Simulation summary

## SrCu$_{4}$P$_{3}$ in P4/mmm, No. 123
r2SCAN meta-GGA results
shear modulus: 55 GPa
Young's modulus: 141 GPa

## Sc6O5 in C2/m, spin-orbit: if heavy
r2SCAN with the coupling to phonons results
Sommerfeld coefficient γ in r2SCAN, with any correction for spin-orbit coupling: 20.55 mJ/(mol K²)

## Y$_{8}$Ge$_{5}$S in I$\bar{4}$, No. 82
mBEEF results
density of states within about 0.4 eV of the Fermi level: 0.667 states/eV per atom

## P-4m2 AlGaAs2(001) [zincblende (100)] on Pnma BiCuS2(001)
r2SCAN+rVV10 with HSE06 band edges results
valence offset (film less substrate): 1.06 eV
conduction offset (film less substrate): 1.61 eV

## Y$_{7}$CoI$_{12}$ in R$\bar{3}$, No. 148
r2SCAN+rVV10 results
bulk modulus: 22 GPa

## NiPdGe in P4/nmm, No. 129, (101) face, Pd-terminated, with Ni beneath
r2SCAN meta-GGA results
surface energy: 1.58 J/m²

## lead telluride (PbTe) in P6$_{3}$/mmc, No. 194, biaxial ε$_{∥}$ = -1.2%, (11$\bar{2}$0) plane
r2SCAN meta-GGA results
remark: without LO-TO splitting
highest zone-center phonon frequency: 109 cm⁻¹
observed: unstrained PbTe (Fm-3m): highest zone-centre phonon 31.69 cm⁻¹ (300 K, zone-centre TO phonon)

## krypton (Kr) in Fm$\bar{3}$m, No. 225, at 6 GPa
revTPSS results
remark: doubtful
hole mass (harmonic mean over directions): 1.066 m_e

## amorphous Ge19Se58Te23
r2SCAN with HSE06's shift results
remark: a learned potential made the glass
refractive index at 1550 nm: 2.930

## Ag$_{2}$CdSiTeS$_{3}$ in Cm, No. 8, calculated at 300 K
r2SCAN meta-GGA results
lattice thermal conductivity: 0.59 W/(m K)
isotopically pure lattice thermal conductivity: 0.60 W/(m K)
lattice thermal conductivity in 100 nm grains: 0.47 W/(m K)
lattice thermal diffusivity: 0.38 mm²/s
isochoric heat capacity: 1.56 MJ/(m³ K)
heat capacity weighted anharmonic linewidth percent of frequency: 6.0

## Y$_{5}$Cr$_{2}$C$_{7}$ in Cmmm, No. 65
r2SCAN meta-GGA results
mean Bader charge (Y): 1.71 e
mean Bader charge (Cr): 0.94 e
mean Bader charge (C): -1.49 e

## Ba3Ag2Zn2P4 in P-3m1
r2SCAN+rVV10 results
field gradient Vzz (Ag): 26.6 ×10²¹ V/m²
field gradient's asymmetry (Ag): 0.00
field gradient Vzz (Zn): -2.38 ×10²¹ V/m²
field gradient's asymmetry (Zn): 0.00
quadrupole coupling size (Zn): 7.02 MHz
highest NQR line (Zn): 2.10 MHz

## AsTeCl in P3c1, No. 158
r2SCAN+rVV10 results
volume: 28.1 Å³ per atom

## calcium arsenate (Ca$_{3}$(AsO$_{4}$)$_{2}$) in C2/m, No. 12
r2SCAN meta-GGA results
mean electron effective mass: 0.52 electron masses

## LaSn2Ge2 in P-3m1
optB88-vdW results
volume: 27.5 Å³ per atom

## Ti$_{5}$Ge$_{2}$Bi in I4/mcm, No. 140
r2SCAN meta-GGA results
states at the Fermi level per eV per atom of its element (Ti 3d): 1.38
states at the Fermi level per eV per atom of its element (Ge 4s): 0.007
states at the Fermi level per eV per atom of its element (Ge 4p): 0.11
states at the Fermi level per eV per atom of its element (Bi 6s): 0.013
states at the Fermi level per eV per atom of its element (Bi 6p): 0.074